{"compound": "zincblende indium(III) phosphide (InP)", "space_group": "No. 216", "system": "2 GPa", "method": "GGA-PBEsol", "linear CTE α_avg (300 K) [ppm/K]": 3.061, "average Grüneisen parameter at 300 K": 0.462, "heat capacity at 300 K under constant pressure [J/(mol K)]": 44.94, "S at 298.15 K [J/(mol K)]": 63.94, "lab value": "InP (F-43m) at ambient pressure: linear thermal expansion coefficient = 4.75 10⁻⁶/K (288 to 923 K), Grüneisen parameter = 0.6 (high-temperature value, thermal expansion), standard entropy = 59.8 J/(mol K) (298.15 K, evaluated compilation); InP (zincblende, F-43m) at ambient pressure: heat capacity = 45.2 J/(mol K) (300 K, labelled c_v)"}